Formula  Space group  System  Method  Remark  Result  experiment
Y2PdMn3Sn4  P-4m2  -  PBEsol+DMFT  -  maximum PM-phase persistent d-shell moment 3.618 Bohr magnetons; maximum short-time (τ = 0) d-shell moment 3.737 Bohr magnetons  -
Bi2Ge2S5  P-3m1  S vacancy, site 1a at 0 0 0, in the growth that favours it most  r2SCAN+rVV10 with HSE06 band edges  further charges may be stable; By its imaginary polar vibration the perfect crystal would distort at 0 K, and these numbers are for the undistorted form  energy of defect formation with the Fermi level at the gap centre -0.58 eV  -
CaMg5Sn6  Immm  -  r2SCAN  metallic, and in good metals electrons carry most of the heat  B/G ratio 3.49; longitudinal elastic wave velocity (v_l) 3.67 km/s; transverse acoustic velocity 1.67 km/s; mean sound velocity v_m 1.88 km/s; Debye temperature (Θ_D) 194 K; theoretical minimum κ_L 0.47 W/(m·K)  -
Mo3S5Se3Ti  Cm  neutral S on the Mo site (site 2 of 3), 24-atom supercell, elemental reference states  HSE06+D3(BJ)  doubtful: it includes the strain energy of another functional's geometry  defect formation enthalpy ΔH_f 5.82 eV  -
Rb2HgCdBr6  C2/m  -  r2SCAN+rVV10 shifted to the HSE06 gap  -  RI (long-wavelength limit) 2.01; high-frequency dielectric constant ε_∞ 4.04; index of refraction at 589 nm 2.18; zero-frequency electronic birefringence Δn(0) 0.078; birefringence value (Δn) at λ = 589 nm 0.102; direct-transition absorption onset at α = 1 × 10⁴ cm⁻¹ 2.40 eV  -
Ta3B2  P4/mbm  (110) surface, ending in Ta over 2 Ta  r2SCAN  -  electron work function 4.81 eV  -
K4P4O12·2H2O  P-1  -  r2SCAN+SOC  -  valence-band spin splitting 0.00 meV; linear spin-splitting coefficient for holes 0.00 eV Å; conduction-band spin splitting 0.00 meV; spin-splitting parameter α of the conduction band 0.00 eV Å  -
CrSc2Se6Tl3  C2/m  -  r2SCAN+rVV10  -  theoretical band-gap energy 0.29 eV  -
Ca2CoN2Ni  P42/mnm  -  r2SCAN  -  interband imaginary permittivity ε″ at 3 eV 6.6; interband imaginary permittivity ε″ at 5 eV 3.7  -
BaO3PtSr  C2/m  -  r2SCAN  -  high-frequency dielectric constant ε_∞ 5.44; ε_ionic 9.38; refractive index n 2.33; birefringence 0.331; sub-bandgap reflectance 0.160; high-frequency polarizability α_∞ 14.1 Å³ per formula unit  -
MgAu2  Cmcm  -  r2SCAN  -  minimum Mg–Au interatomic distance 2.82 Å  -
Np3CmO8  P-1  -  r2SCAN+U  -  enthalpy of formation -3.56 eV/atom  -
CsCrW2O8  P-3m1  -  r2SCAN+U  -  energy above the hull (EAH) 46 meV per atom; theoretical density 4.99 g cm⁻³  -
Cl2O6S2Zn  P-3  -  r2SCAN+rVV10  -  C11 41.6 GPa; C12 2.8 GPa; C13 4.6 GPa; C33 18.7 GPa; C44 5.8 GPa; C14 -1.6 GPa  -
ordered TiGe0.125Si0.875  P-1  T = 600 K  r2SCAN  -  phonon frequency below which 50% of the heat is carried 88 cm^-1; phonon frequency below which 90% of the heat is carried 204 cm^-1  -
BN  F-43m  -  r2SCAN0  -  low-frequency dielectric constant 6.7  static permittivity 6.8 (zincblende, 300 K)
F-43m SiGe(110)/P-4m2 Ga2AsP(100) [zincblende (110)] stack, coincidence cell 3  -  -  HSE06  this method missed its lab check  VBO (film relative to the substrate) 0.49 eV; CBO (film relative to the substrate) -0.25 eV  -
Nb2NiRuSn2  I-42d  -  r2SCAN  -  rms thermal displacement of Nb atoms parallel to c at 298 K 0.062 Å; root-mean-square displacement of niobium perpendicular to the c axis at 298 K 0.062 Å; rms thermal displacement of Ni atoms parallel to c at 298 K 0.067 Å; root-mean-square displacement of nickel perpendicular to the c axis at 298 K 0.067 Å; rms thermal displacement of Ru atoms parallel to c at 298 K 0.059 Å; root-mean-square displacement of ruthenium perpendicular to the c axis at 298 K 0.059 Å  -
BaCuFSe  P4/nmm  based on the r2SCAN crystal structure  mBJ  -  theoretical min. direct gap 2.11 eV  band gap 3.0 eV (optical measurement)
Fe4MnN5  R3m  -  r2SCAN  -  magnetic moment 0.00 μB per atom  -
Ca3Pt7Zn2  R-3m  -  r2SCAN  -  reflectivity (450 nm) 57 %; reflectivity (550 nm) 58 %; reflectivity (633 nm) 60 %; reflectivity (650 nm) 60 %  -
β-Al0.25In0.25Ga1.5O3/β-Ga2O3 heterostructure on β-Al0.25In0.25Ga1.5O3(−201)  -  -  a dielectric-dependent hybrid+SOC  this method failed a lab check: barrier for holes  VBO (first layer relative to the second layer) 0.076 eV  -
GePdS2Te  C2/m  -  r2SCAN+rVV10  -  average net Bader charge per Pd atom 0.10 e; average net Bader charge per Ge atom 1.12 e; average net Bader charge per Te atom 0.13 e; average net Bader charge per S atom -0.68 e  -
BaPb8As6  R-3  -  r2SCAN+rVV10  -  mean atomic volume 30.3 Å³ per atom  -